Computed values

rutile-type iridium(IV) oxide; DFT-r2SCAN; modulus of elasticity in shear 109 GPa; modulus of elasticity 290 GPa
Zr4FeGa [P4/mcc]; DFT-r2SCAN; modulus of elasticity in shear 37.1 GPa; modulus of elasticity 100 GPa; Poisson ratio (ν) 0.35; ρ 6.87 g/cc; modulus of hydrostatic compression 110 GPa; elastic anisotropy index Aᵁ 0.74
cubic GaPtCoSc [F4̄3m]; DFT-r2SCAN; modulus of elasticity in shear 63.4 GPa; modulus of elasticity 167 GPa; Poisson ratio (ν) 0.32; ρ 10.3 g/cc; modulus of hydrostatic compression 150 GPa; elastic anisotropy index Aᵁ 0.67
tetragonal In₈Sr [I4/mmm]; DFT-r2SCAN; modulus of elasticity in shear 6.4 GPa; modulus of elasticity 18.3 GPa; Poisson ratio (ν) 0.42; ρ 6.77 g/cc; modulus of hydrostatic compression 38.0 GPa; elastic anisotropy index Aᵁ 6.8
monoclinic Au₅Pd₅Sc₂ [C2/m]; DFT-r2SCAN; modulus of elasticity in shear 46.7 GPa; modulus of elasticity 127 GPa; Poisson ratio (ν) 0.36; ρ 13.5 g/cc; modulus of hydrostatic compression 154 GPa; elastic anisotropy index Aᵁ 0.72
orthorhombic Pt₃PdLa₄ [Pmm2]; DFT-r2SCAN; modulus of elasticity in shear 21.0 GPa; modulus of elasticity 58.2 GPa; Poisson ratio (ν) 0.38; ρ 10.2 g/cc; modulus of hydrostatic compression 84.1 GPa; elastic anisotropy index Aᵁ 0.70
rhombohedral V₁₂GaO₆ [R3̄]; DFT-PBEsol; modulus of elasticity in shear 38 GPa; modulus of elasticity 107 GPa
CsIOF4 [Pnma]; DFT-r2SCAN; modulus of elasticity in shear 6 GPa; modulus of elasticity 16 GPa
triclinic C₁₀H₁₆Cu₃N₁₀Zn [P1̄]; r2SCAN+rVV10; modulus of elasticity in shear 8.3 GPa; modulus of elasticity 22.0 GPa; Poisson ratio (ν) 0.33; ρ 2.15 g/cc; modulus of hydrostatic compression 18.1 GPa; elastic anisotropy index Aᵁ 1.5
YAgCd2 [Cmcm]; r2SCAN+rVV10; modulus of elasticity in shear 25 GPa; modulus of elasticity 67 GPa
FeNi4 [Immm]; DFT-r2SCAN; modulus of elasticity in shear 98.6 GPa; modulus of elasticity 256 GPa; Poisson ratio (ν) 0.30; ρ 8.97 g/cc; modulus of hydrostatic compression 212 GPa; elastic anisotropy index Aᵁ 0.86; vs experiment: Fe0.2Ni0.8 (alloy, fcc, Fm-3m): density 8.65 g/cm³ (298 K)
cubic nickel orthogermanate (Ni₂GeO₄) [Fd3̄m]; r2SCAN+U; modulus of elasticity in shear 91 GPa; modulus of elasticity 239 GPa
monoclinic Al₄AgNaK₂S₈ [P2₁/c]; r2SCAN+rVV10; modulus of elasticity in shear 19 GPa; modulus of elasticity 49 GPa
monoclinic cobalt(II) metaphosphate (CoP₂O₆) [C2/c]; DFT-r2SCAN; modulus of elasticity in shear 41 GPa; modulus of elasticity 103 GPa
tetragonal Ta₄SeS [P4mm]; r2SCAN+D4; modulus of elasticity in shear 55 GPa; modulus of elasticity 135 GPa
orthorhombic uranium boron carbide (UBC) [Cmcm]; DFT-r2SCAN; modulus of elasticity in shear 142 GPa; modulus of elasticity 340 GPa; Poisson ratio (ν) 0.20; ρ 11.9 g/cc; modulus of hydrostatic compression 187 GPa; elastic anisotropy index Aᵁ 0.23
B32 sodium thallide; DFT-r2SCAN; modulus of elasticity in shear 8.3 GPa; modulus of elasticity 22.4 GPa; Poisson ratio (ν) 0.34; ρ 7.19 g/cc; modulus of hydrostatic compression 23.8 GPa; elastic anisotropy index Aᵁ 7.9
Ag3Sn [Pmm2]; DFT-r2SCAN; modulus of elasticity in shear 22.0 GPa; modulus of elasticity 60.7 GPa; Poisson ratio (ν) 0.38; ρ 9.64 g/cc; modulus of hydrostatic compression 83.9 GPa; elastic anisotropy index Aᵁ 0.69; vs experiment: Ag3Sn (Cu3Ti type (oP8), Pmmn): density 9.93 g/cm³; Ag3Sn (Pmmn): Young's modulus 78.9 GPa (nanoindentation)
orthorhombic In₄S₃ [Pnnm]; r2SCAN+rVV10; modulus of elasticity in shear 20 GPa; modulus of elasticity 50 GPa
monoclinic AlNa₃Te₃ [P2₁/c]; r2SCAN+rVV10; modulus of elasticity in shear 8 GPa; modulus of elasticity 22 GPa
tetragonal Au₂SrBa [P4/mmm]; DFT-r2SCAN; modulus of elasticity in shear 16.9 GPa; modulus of elasticity 44.6 GPa; Poisson ratio (ν) 0.31; ρ 8.68 g/cc; modulus of hydrostatic compression 40.0 GPa; elastic anisotropy index Aᵁ 0.03
PrAl2Si2 [P-3m1]; DFT-r2SCAN; modulus of elasticity in shear 44.4 GPa; modulus of elasticity 112 GPa; Poisson ratio (ν) 0.27; ρ 3.91 g/cc; modulus of hydrostatic compression 79.6 GPa; elastic anisotropy index Aᵁ 0.69
monoclinic Y₅As₄Te [C2/m]; r2SCAN+rVV10; modulus of elasticity in shear 55.3 GPa; modulus of elasticity 135 GPa; Poisson ratio (ν) 0.22; ρ 5.73 g/cc; modulus of hydrostatic compression 80.7 GPa; elastic anisotropy index Aᵁ 0.65
monoclinic Fe₂P₃O₁₀ [P2₁/m]; r2SCAN+U; modulus of elasticity in shear 47 GPa; modulus of elasticity 123 GPa
triclinic V₄Bi₆CaO₂₀ [P1̄]; DFT-r2SCAN; modulus of elasticity in shear 31.1 GPa; modulus of elasticity 77.6 GPa; Poisson ratio (ν) 0.25; ρ 6.64 g/cc; modulus of hydrostatic compression 48.8 GPa; elastic anisotropy index Aᵁ 1.7
orthorhombic AgAsS [Pca2₁]; r2SCAN+D4; modulus of elasticity in shear 16 GPa; modulus of elasticity 44 GPa
Ba2Au6Ge [P-3m1]; DFT-r2SCAN; modulus of elasticity in shear 17.1 GPa; modulus of elasticity 47.3 GPa; Poisson ratio (ν) 0.39; ρ 12 g/cc; modulus of hydrostatic compression 68.1 GPa; elastic anisotropy index Aᵁ 0.75
tetragonal Mg₁₁Y₂Si [P4/nmm]; DFT-r2SCAN; modulus of elasticity in shear 22 GPa; modulus of elasticity 57 GPa
Li6Si [R-3m]; DFT-r2SCAN; modulus of elasticity in shear 16 GPa; modulus of elasticity 39 GPa
monoclinic Po₂TeSe₆ [C2/m]; r2SCAN+D4; modulus of elasticity in shear 14 GPa; modulus of elasticity 35 GPa
monoclinic CoFe₃As₄ [Pm]; DFT-r2SCAN; modulus of elasticity in shear 81.4 GPa; modulus of elasticity 190 GPa; Poisson ratio (ν) 0.16; ρ 7.87 g/cc; modulus of hydrostatic compression 92.8 GPa; elastic anisotropy index Aᵁ 0.35
CrReO4 [C2/m]; r2SCAN+U; modulus of elasticity in shear 120 GPa; modulus of elasticity 309 GPa; Poisson ratio (ν) 0.29; ρ 8.13 g/cc; modulus of hydrostatic compression 244 GPa; elastic anisotropy index Aᵁ 2.0